formula, symmetry, method, result, experiment
Rb₂Pb₂TeO₆, C2/m, r2SCAN, calculated least direct gap 1.92 eV; calculated band gap with spin-orbit coupling 1.76 eV, -
Li₄Mn₄CN₂S, Pnc2, HSE06, calculated least direct gap 0.32 eV, -
FeV2Se4, Cm, HSE06, calculated least direct gap 0.79 eV, -
Cs₂FeGaS₄, C2, HSE06, calculated least direct gap 2.97 eV, -
NaLiZnB₂O₅, P-1, HSE06, calculated least direct gap 5.75 eV, -
ZnNi₄O₅, C2/m, r²SCAN+U, calculated least direct gap 2.91 eV, -
CrAmOS₂, C2/m, HSE06, calculated least direct gap 1.56 eV, -
LiPuBr₆, C2/m, r²SCAN+rVV10, calculated least direct gap 0.75 eV; calculated band gap with spin-orbit coupling 0.78 eV, -
Rb2(NH3)2C2, C2/m, HSE06, calculated least direct gap 5.21 eV; calculated band gap with spin-orbit coupling 5.21 eV, -
In₂Cr₃O₈, C2/m, HSE06, calculated least direct gap 0.87 eV, -
Ag2MgSnTe4, I-42m, HSE06, calculated least direct gap 0.84 eV; calculated band gap with spin-orbit coupling 0.61 eV; calculated least direct gap with spin-orbit coupling 0.61 eV, -
ordered Rb₁.₅K₀.₅TlCl₃, C2/m, HSE06, calculated least direct gap 4.91 eV; calculated band gap with spin-orbit coupling 4.70 eV; calculated least direct gap with spin-orbit coupling 4.70 eV, -
Tl₂SeBr₂Cl₄, I4/m, HSE06, calculated least direct gap 2.97 eV; calculated band gap with spin-orbit coupling 2.61 eV; calculated least direct gap with spin-orbit coupling 2.92 eV, -
C₈H₁₄Cl₂N₁₀, P-1, HSE06, calculated least direct gap 3.05 eV; calculated band gap with spin-orbit coupling 2.88 eV, -
CsCdGaF₆, Imma, r2SCAN, calculated least direct gap 4.85 eV, -
SrMgH₄, Cmc2₁, HSE06, calculated least direct gap 4.25 eV, -
CsZnNpSe₃, Cmcm, HSE06, calculated least direct gap 1.78 eV, -
SrMg2FeH8, P-3m1, HSE06, calculated least direct gap 3.97 eV; calculated band gap with spin-orbit coupling 3.86 eV, -
perovskite GdTiO₃, -, r²SCAN+U, calculated least direct gap 1.14 eV, -
CuBS₂, P2₁, r2SCAN, calculated least direct gap 1.21 eV, "CuBS2 (I-42d): optical gap = 3.61 eV (at an unstated temperature, by diffuse reflectance, on a powder)"
In₂Se₅, Cc, HSE06, calculated least direct gap 1.97 eV; calculated band gap with spin-orbit coupling 1.88 eV, -
ordered Ba₀.₇₅Ca₀.₂₅O, Amm2, HSE06, calculated least direct gap 3.75 eV, -
Rb₂PaAt₆, Fm-3m, HSE06, calculated least direct gap 3.17 eV, -
NpH₃CPO₅, P-1, HSE06, calculated least direct gap 3.68 eV, -